Calculated properties

When γ-AlTi (space group P4/mmm) is calculated with linear response in PBEsol, the λ_e-ph is 0.42. When cubic BeIr₂Si (space group Fm3̄m) is calculated with linear response in PBEsol, the λ_e-ph is 0.27. We ran linear response in r2SCAN on tetragonal Nb₇YZn₂ (space group P4/mmm) and found that its λ_e-ph is 1.64. We ran linear response in PBEsol on rhombohedral ordered Rb₂Ba₀.₅Sr₀.₅Ag (space group R3m) and found that its λ_e-ph is 0.15. We ran linear response in PBEsol on orthorhombic CaRhSn₂ (space group Cmcm) and found that its λ_e-ph is 0.28. We ran linear response in PBEsol on cubic AsTh (space group Fm3̄m) and found that its λ_e-ph is 0.33. We ran linear response in PBEsol on tetragonal Al₂CaGa₂ (space group I4/mmm) and found that its λ_e-ph is 0.45. When HfSb (space group P213) is calculated with linear response in PBEsol, the λ_e-ph is 0.27. We ran linear response in PBEsol on orthorhombic BReW (space group Fmmm) and found that its λ_e-ph is 0.78. When rocksalt HMo is calculated with linear response in PBEsol, the λ_e-ph is 0.84. When tetragonal AcC₂ (space group I4/mmm) is calculated with linear response in PBEsol, the λ_e-ph is 0.44. We ran linear response in PBEsol on cubic CdNZr₃ (space group Pm3̄m) and found that its λ_e-ph is 0.40. When monoclinic C₅ErNb₄ (space group C2/m) is calculated with linear response in r2SCAN, the λ_e-ph is 0.98. We ran linear response in PBEsol on orthorhombic HfIrSi (space group Pnma) and found that its λ_e-ph is 0.70. In experiments on it, the electron–phonon coupling constant is 0.5685 (orthorhombic Co2Si-type, ceramic, by McMillan's formula, McMillan relation with measured Tc and Debye temperature). We ran linear response in PBEsol on hexagonal LaPdTl (space group P6̄2m) and found that its λ_e-ph is 0.64. We ran linear response in r2SCAN on tetragonal LiTl₂ (space group I4/mmm) and found that its λ_e-ph is 0.98.